{"compound": "C30H20Cd3N14S12", "space_group": "P-1", "method": "r2SCAN+rVV10", "electron band mass [m0]": 42.00}
{"compound": "BaMgB₂O₅", "space_group": "P2₁/c", "method": "r²SCAN", "energy separation ΔE to the next valence band [eV]": 0.00}
{"compound": "silica", "space_group": "C2", "system": "-2.4% (010) biaxial strain", "measured": "unstrained SiO2 (P42/mnm): optical gap 8.75 eV (single crystal, 290 K, optical absorption threshold)", "method": "GW (G₀W₀@HSE06)", "computed lowest direct band-gap energy E_dir [eV]": 9.347}
{"compound": "La₃BiO₇", "space_group": "Cmcm", "method": "r²SCAN", "vibrational Helmholtz free energy at 50 K [meV/atom]": 51, "vibrational Helmholtz free energy at 100 K [meV/atom]": 49, "vibrational Helmholtz free energy at 200 K [meV/atom]": 36, "vibrational Helmholtz free energy at 298 K [meV/atom]": 15, "vibrational Helmholtz free energy at 600 K [meV/atom]": -89, "vibrational Helmholtz free energy at 1000 K [meV/atom]": -285}
{"compound": "cubic Al (100)/monoclinic ZrO₂ (111)", "method": "r2SCAN+rVV10", "minimum distance across the interface d_min [angstrom]": 1.81, "interface dipole Δ [eV]": 0.99}
{"compound": "Ba₅Mg₄In₄", "space_group": "I4/m", "method": "r²SCAN", "per-atom electron population of the occupied Ba(5p) states": 6.0, "EF-referenced center of mass of the occupied Ba 5p partial DOS [eV]": -14.18, "per-atom electron population of the occupied In(5s) states": 1.7, "EF-referenced center of mass of the occupied In 5s partial DOS [eV]": -5.16, "per-atom electron population of the occupied In(5p) states": 3.5, "EF-referenced center of mass of the occupied In 5p partial DOS [eV]": -1.15}
{"compound": "LaPtAuAl5", "space_group": "Imm2", "method": "PET-OMat-S (machine-learned potential)", "cell volume per atom [A^3/atom]": 19.2}
{"compound": "C₁₈H₂₂N₂O₄", "space_group": "P1̄", "method": "r2SCAN+D3(BJ)", "remark": "doubtful: the cell isn't fully relaxed", "E_f [eV atom⁻¹]": -0.30}
{"compound": "Cr2P5O15", "space_group": "P2/c", "method": "r2SCAN+U", "electron band mass [m0]": 9.50}
{"compound": "Ra₂LaIrO₆", "space_group": "Fm3̄m", "method": "r²SCAN", "per-atom electron population of the occupied O(2p) states": 5.0, "EF-referenced center of mass of the occupied O 2p partial DOS [eV]": -3.45}
{"compound": "Ta2Ni3S8", "space_group": "Pbam", "system": "interstitial S", "method": "r2SCAN with HSE06 band edges", "zero-phonon line for hole capture in charge state +1 [eV]": 0.58, "lattice relaxation energy for hole capture by the +1 charge state [eV]": 0.21, "mean phonon energy of the q → q + 1 hole-capture transition with q = +1 [meV]": 21, "lower bound on the HR factor for hole capture at charge +1": 10.1, "classical nonradiative hole-trapping barrier (defect charge +1 before capture) [eV]": 0.16, "Eem (radiative h⁺ capture, initial charge +1) [eV]": 0.37}
{"compound": "RaCd₂As₂ (112̄0) surface", "space_group": "P3̄m1", "system": "6.8-Å-thick slab", "method": "r²SCAN", "surface energy [J/m2]": 0.57}
{"compound": "Zr₄C₂TeSe", "space_group": "P6̄m2", "system": "substitutional Ti impurity at the Zr site (Ti_Zr) (site 1 of 2), 1/16 substitution", "method": "GGA-PBEsol", "DOS within ~0.4 eV of EF [states/eV per atom]": 0.256}
{"compound": "PmTb₃N₄", "space_group": "P2/c", "method": "r²SCAN", "electron effective mass along the b axis [m0]": 0.16, "electron effective mass along [101] [m0]": 0.16, "electron effective mass along [101̄] [m0]": 0.19}
{"compound": "Mg₂PbSiSb₄", "space_group": "I4̄", "method": "r²SCAN", "E_f [eV atom⁻¹]": -0.12}
{"compound": "Li₂Mn₃GeO₈", "space_group": "C2/m", "method": "r2SCAN+U shifted to the HSE06 gap", "computed optical absorption onset relative to Eg [eV]": 0.41, "direct absorption onset at α = 10 μm⁻¹ [eV]": 3.02, "coefficient of direct absorption for 589 nm light [per μm]": 0.00, "ideal solar cell efficiency η (thickness L = 0.5 μm, direct absorption) [%]": 9.9}
{"compound": "TaVSi₂As₂", "space_group": "P4mm", "method": "GGA-PBEsol", "remark": "doubtful", "bulk resistivity at room temperature [micro-ohm cm]": 48.5}
{"compound": "C11H14O8", "space_group": "P21", "method": "r2SCAN+rVV10 shifted to the HSE06 gap", "direct absorption onset at α = 1 μm⁻¹ [eV]": 5.93, "computed optical absorption onset relative to Eg [eV]": 0.09, "direct absorption onset at α = 10 μm⁻¹ [eV]": 6.78, "coefficient of direct absorption for 589 nm light [per μm]": 0.00, "ideal solar cell efficiency η (thickness L = 0.5 μm, direct absorption) [%]": 0.0}
{"compound": "Nd3AlC", "space_group": "Pm-3m", "method": "r²SCAN", "CIE 1976 lightness": 77, "a* value": -4, "b* value": -2, "chroma (C*ab)": 4}
{"compound": "Ti₃Ir₂Ga", "space_group": "P4/mmm", "method": "r²SCAN", "per-atom electron population of the occupied Ti(3d) states": 2.8, "EF-referenced center of mass of the occupied Ti 3d partial DOS [eV]": -2.39, "per-atom electron population of the occupied Ir(5d) states": 7.9, "EF-referenced center of mass of the occupied Ir 5d partial DOS [eV]": -3.63, "per-atom electron population of the occupied Ga(4s) states": 1.2, "EF-referenced center of mass of the occupied Ga 4s partial DOS [eV]": -6.74}
{"compound": "SmRhSi₃", "space_group": "I4mm", "method": "r²SCAN", "per-atom electron population of the occupied Sm(5d) states": 2.3, "EF-referenced center of mass of the occupied Sm 5d partial DOS [eV]": -3.33, "per-atom electron population of the occupied Rh(4d) states": 8.4, "EF-referenced center of mass of the occupied Rh 4d partial DOS [eV]": -3.79, "per-atom electron population of the occupied Si(3p) states": 2.7, "EF-referenced center of mass of the occupied Si 3p partial DOS [eV]": -4.17}
{"compound": "MgRhAuIn", "space_group": "P4mm", "method": "r²SCAN", "avg. Bader charge (Mg) [e]": 1.62, "avg. Bader charge (Rh) [e]": -1.15, "avg. Bader charge (Au) [e]": -1.12, "avg. Bader charge (In) [e]": 0.66}
{"compound": "V₂CoRh₆", "space_group": "Fmmm", "method": "r²SCAN", "average Bader volume per V atom [Å³]": 8.8, "average Bader volume per Co atom [Å³]": 10.6, "average Bader volume per Rh atom [Å³]": 15.2}
{"compound": "Hf4RhIr3", "space_group": "I4/mmm", "method": "r²SCAN", "EFG Vzz (Hf) [×10²¹ V/m²]": -9.52, "modulus of the hafnium nuclear quadrupole coupling e²Qq/h [MHz]": 776, "highest Hf NQR frequency [MHz]": 156, "EFG Vzz (Rh) [×10²¹ V/m²]": 0.96, "quadrupole asymmetry parameter for rhodium": 0.00}
{"compound": "CaBi₂Cu₂O₄Se₂", "space_group": "I4/mmm", "method": "r2SCAN+rVV10", "cell volume per atom [A^3/atom]": 17.2}
{"compound": "Ba2Ca3Au2", "space_group": "C2/m", "method": "r²SCAN", "remark": "metallic, and in good metals electrons carry most of the heat", "bulk/shear modulus ratio": 2.21, "longitudinal sound velocity [km/s]": 2.55, "speed of sound (transverse waves) [km/s]": 1.36, "Debye sound velocity vD [km/s]": 1.51, "θD [K]": 135, "minimum lattice thermal conductivity κ_min [W m⁻¹ K⁻¹]": 0.26}
{"compound": "PtGa2 on diamond(001)", "method": "r²SCAN", "interfacial energy [J/m2]": 4.52}
{"compound": "Cu₂HgSnSe₂S₂", "space_group": "C2", "system": "conduction electrons", "method": "r2SCAN + spin-orbit coupling", "remark": "The undoped crystal's own electrons and holes change the coefficient by 10 μV/K or more up to 10¹⁸ per cm³ at 300 K, up to 10¹⁹ at 600 K and up to 10¹⁹ at 900 K, and the second set's often at heavier doping and lower temperature too. Those values hang on the gap, and on giving electrons and holes the same relaxation time. r2SCAN can close a real gap. HSE06 gives these bands a gap of 0.49 eV", "thermopower at 300 K for a doping level of 1e+18 cm⁻³ [uV/K]": -59, "thermopower at 300 K for a doping level of 1e+19 cm⁻³ [uV/K]": -62, "thermopower at 300 K for a doping level of 1e+20 cm⁻³ [uV/K]": -46}
{"compound": "Mg4Pt2Zn", "space_group": "R-3m", "method": "r²SCAN", "Fermi-level DOS projected onto Pt 5d orbitals (per eV per Pt atom)": 0.14, "Fermi-level DOS projected onto Zn 3d orbitals (per eV per Zn atom)": 0.003}
{"compound": "Sr₃Mg₄In₄", "space_group": "Immm", "method": "r²SCAN", "imaginary part of the interband dielectric function at 3 eV": 8.5, "imaginary part of the interband dielectric function at 5 eV": 3.4}
{"compound": "chromium tantalate", "space_group": "P2/m", "measured": "CrTaO4 (alloy, P42/mnm): band gap 2.82 eV (UV-vis diffuse reflectance)", "method": "r2SCAN+U", "computed energy gap [eV]": 1.53}
{"compound": "LaBi3Fe4O12", "space_group": "Pm", "method": "r2SCAN+U shifted to the HSE06 gap", "nb(589 nm)": 2.63, "principal refractive index at 589 nm (axis inclined 24° to c)": 2.63, "refractive index at 589 nm in a direction 25° from the a axis": 2.66}